Calculations on MgCdHgTe3 (space group Imm2) with r2SCAN+rVV10 yield a computed smallest valence-to-conduction band gap at the same k-point of 0.978 eV.

With r²SCAN, we obtain for Y2Ga2AlN5 (space group No. 166) a computed smallest valence-to-conduction band gap at the same k-point of 1.945 eV.

With HSE, we obtain for RuAsSe (space group No. 4) a computed smallest valence-to-conduction band gap at the same k-point of 1.919 eV and a directional harmonic mean hole mass ⟨1/mh*⟩⁻¹ of 0.873 mₑ.

With TASK, we obtain for K3TaSeTe3 (space group R3m) (+1.6% uniaxial strain along [1-100]) a computed smallest valence-to-conduction band gap at the same k-point of 2.247 eV.

With TASK, we obtain for Cu2ZnGeTe4 (space group I-42m) (remark: doubtful: the gap is so narrow that the bands may be crossed or inverted) a computed smallest valence-to-conduction band gap at the same k-point of 0.249 eV.

Calculations on CdSnAsSb (space group No. 160) (constrained to the ZnSnAsSb lattice) with HSE (remark: doubtful) yield a computed smallest valence-to-conduction band gap at the same k-point of 0.322 eV.

With HSEsol, we obtain for RuAl2 (space group Fddd) (-1% biaxial strain in the (100) plane) a computed smallest valence-to-conduction band gap at the same k-point of 1.797 eV, a strain-induced change in total energy of 3.987 meV per atom and a mean in-plane stress (negative in compression) of -4.652 GPa.

Calculations on BaGe2Br6 (space group C2/m) (on the lattice of PbGe2Br6) with rSCAN yield a computed smallest valence-to-conduction band gap at the same k-point of 2.823 eV.

Calculations on the (110) surface of SrAuBiSe3 (space group P21/m) (10.8 Å film) with HISS yield a computed smallest valence-to-conduction band gap at the same k-point of 1.185 eV.

Calculations on corundum-type Mg4Ta2O9 (space group No. 165) with HSE yield a computed smallest valence-to-conduction band gap at the same k-point of 5.970 eV.

With BEEF-vdW, we obtain for AgAsO3 (space group C2/m) a computed smallest valence-to-conduction band gap at the same k-point of 0.368 eV.

With rVV10, we obtain for GaCl2I (space group No. 12) (6 GPa) (remark: doubtful: it relaxed to a cell whose proportions differ from the given one's by over 8%) a computed smallest valence-to-conduction band gap at the same k-point of 2.454 eV.

Calculations on TaRuAs (space group No. 216) (+1.5% equibiaxial strain in (111)) with B3PW91 yield a computed smallest valence-to-conduction band gap at the same k-point of 1.796 eV.

With HSE, we obtain for MgCdS2 (space group R3m) (-0.75% biaxial strain in the (0001) plane) a computed smallest valence-to-conduction band gap at the same k-point of 2.968 eV.

Calculations on GaAl2N3 (space group No. 119) (-4.5% axial strain in the [001] direction) with GGA-PBEsol yield a computed smallest valence-to-conduction band gap at the same k-point of 3.185 eV. When GaAl2N3 (alloy, P63mc) is measured, the band gap is 4.87 eV (film, optical transmittance and reflectance).

With HSE, we obtain for magnesium telluride (MgTe) (space group No. 160) (-1% equibiaxial strain in (0001)) a computed smallest valence-to-conduction band gap at the same k-point of 3.307 eV. As measured, unstrained MgTe (F-43m) has a band gap of 3.67 eV (2 K).

Calculations on KCaCO3F (space group No. 187) with GW (G0W0@r2SCAN) yield a computed smallest valence-to-conduction band gap at the same k-point of 7.203 eV.

Calculations on CdZn3W4O16 (space group No. 3) with CAM-B3LYP yield a computed smallest valence-to-conduction band gap at the same k-point of 7.567 eV.

With GGA-PBEsol, we obtain for ScInAl2N4 (space group P2/m) (at 6 GPa) a computed smallest valence-to-conduction band gap at the same k-point of 1.865 eV.

With HSE, we obtain for BaTiV2O8 (space group No. 12) a computed smallest valence-to-conduction band gap at the same k-point of 3.924 eV.

Calculations on Sr2AuP (space group R3m) (on the lattice of Ba2AuP) with GGA-PBEsol yield a computed smallest valence-to-conduction band gap at the same k-point of 0.694 eV.

With HISS, we obtain for MgBi2O4 (space group No. 12) a computed smallest valence-to-conduction band gap at the same k-point of 4.207 eV.

With r2SCAN+D3(BJ), we obtain for tantala (Ta2O5) (space group No. 65) (sheared by +1.5% between the [001] and [100] axes) a computed smallest valence-to-conduction band gap at the same k-point of 3.303 eV. Experiment gives unstrained Ta2O5 (Amm2) a band gap of 4.0 eV (powder, diffuse reflectance).

Calculations on K2PdHg2Cl8 (space group No. 12) (-1.5% equibiaxial strain in (100)) with HSE yield a computed smallest valence-to-conduction band gap at the same k-point of 3.438 eV, a strain-induced change in total energy of 1.084 meV per atom and a mean in-plane stress (negative in compression) of -0.287 GPa.